PET-MAD-S 1.6 (machine-learned potential) gives Ti3TaGe2 (#164) a lowest optical phonon at the zone centre (negative if imaginary) of 129.1 cm⁻¹.
r2SCAN+D3(BJ) gives MgSiS3 (R-3) a lowest optical phonon at the zone centre (negative if imaginary) of 162.4 cm⁻¹.
DFT (PBEsol) gives β-MoB (Cmcm) (+3.6% biaxial strain in the (100) plane) a lowest optical phonon at the zone centre (negative if imaginary) of 183.9 cm⁻¹.
DFT (PBEsol) predicts that La4AlGa3 (#8) has a lowest optical phonon at the zone centre (negative if imaginary) of 62.78 cm⁻¹.
PET-OMat-S (machine-learned potential) gives Rb2Na2STe (P4mm) a lowest optical phonon at the zone centre (negative if imaginary) of 46.55 cm⁻¹.
HSE06 hybrid DFT gives SrNbNO2 (#108) (-0.5% uniaxial deformation along [110]) a lowest optical phonon at the zone centre (negative if imaginary) of 58.93 cm⁻¹.
HSE06 hybrid DFT predicts that Cd4SSe3 (#31) has a lowest optical phonon at the zone centre (negative if imaginary) of 37.48 cm⁻¹.
PET-OMat-S (machine-learned potential) predicts that CsRb3Tl2Ag2Te4 (#6) has a lowest optical phonon at the zone centre (negative if imaginary) of 18.69 cm⁻¹.
DFT (PBEsol) gives RhPt4Al5 (#123) a lowest optical phonon at the zone centre (negative if imaginary) of 47.00 cm⁻¹.
r2SCAN+D3(BJ) predicts that hafnium(IV) sulfide (HfS2) (#166) (under 1 GPa pressure) has a lowest optical phonon at the zone centre (negative if imaginary) of 161.0 cm⁻¹.
r2SCAN+rVV10 gives 2H-tungsten(IV) selenide (under biaxial strain of +4.5% in the (0001) plane) a lowest optical phonon at the zone centre (negative if imaginary) of 20.75 cm⁻¹, a mean lattice thermal conductivity at 300 K of 30.29 W/(m K), a lattice thermal conductivity across the c axis at 300 K of 44.23 W/(m K), a lattice thermal conductivity along the c axis at 300 K of 2.417 W/(m K) and a mean lattice thermal conductivity at 300 K with a single isotope of each element of 31.99 W/(m K). Experiment gives unstrained WSe2 (P63/mmc) a thermal conductivity of 2.45 W/(m K) (along c, 295 K, time-domain thermoreflectance) and a thermal conductivity of 40 W/(m K) (in the basal plane, 295 K, time-domain thermoreflectance).
HSEsol predicts that TiNbMoCu (#216) (under biaxial strain of -1% in the (001) plane) has a lowest optical phonon at the zone centre (negative if imaginary) of 175.9 cm⁻¹.
HSE06 hybrid DFT predicts that Ti2Si3 (#194) has a lowest optical phonon at the zone centre (negative if imaginary) of 118.2 cm⁻¹.
PET-MAD-S 1.6 (machine-learned potential) gives CaCP2 (R-3m) a lowest optical phonon at the zone centre (negative if imaginary) of 131.7 cm⁻¹.
HSE06 hybrid DFT gives ZnRuGa (#47) (lattice fixed to that of MgRuGa) a lowest optical phonon at the zone centre (negative if imaginary) of 94.54 cm⁻¹.
DFT (PBEsol) predicts that YP5 (P21/m) (-1.6% uniaxial strain along [010]) has a lowest optical phonon at the zone centre (negative if imaginary) of 105.4 cm⁻¹.
BLYP gives AuGeAs2 (C2/m) a lowest optical phonon at the zone centre (negative if imaginary) of -28.18 cm⁻¹.
DFT (PBEsol) gives RuCo2Ni2 (#166) (under biaxial strain of +1.6% in the (0001) plane) a lowest optical phonon at the zone centre (negative if imaginary) of 88.10 cm⁻¹.
r2SCAN meta-GGA gives tantalum disilicide (TaSi2) (#70) a lowest optical phonon at the zone centre (negative if imaginary) of 151.5 cm⁻¹.
r2SCAN meta-GGA gives Ta2NbNi (#123) a lowest optical phonon at the zone centre (negative if imaginary) of 92.07 cm⁻¹.
rVV10 gives InSiTe3 (#162) (under biaxial strain of +1.6% in the (0001) plane) a lowest optical phonon at the zone centre (negative if imaginary) of 25.03 cm⁻¹.
r2SCAN meta-GGA predicts that ZnCdSSe (Cm) (-0.5% biaxial strain in the (001) plane) has a lowest optical phonon at the zone centre (negative if imaginary) of 40.63 cm⁻¹, a mean electronic relative permittivity of 5.887 and a long-wavelength refractive index (mean over directions) of 2.426.
HSE06 hybrid DFT predicts that Hf3Zr (#221) has a lowest optical phonon at the zone centre (negative if imaginary) of 96.59 cm⁻¹.
PET-OMAD-S (machine-learned potential) gives Cd7S2Se2Te3 (#12) a lowest optical phonon at the zone centre (negative if imaginary) of 11.69 cm⁻¹.